Calculated properties

We ran hybrid DFT (HSE06) on a random solid solution of (YₓSc₁₋ₓ)₂O₃ (x = 0.896) [Ia-3] and found that its computed VBM–CBM gap is 5.65 eV.

When orthorhombic LaGaO3 [Pnma] is calculated with RPBE, under hydrostatic pressure, the K_0 is 140 GPa. When LaGaO3 (Pnma) is measured, the bulk modulus is 172 GPa (isothermal equation of state from diffraction to 2.2 GPa).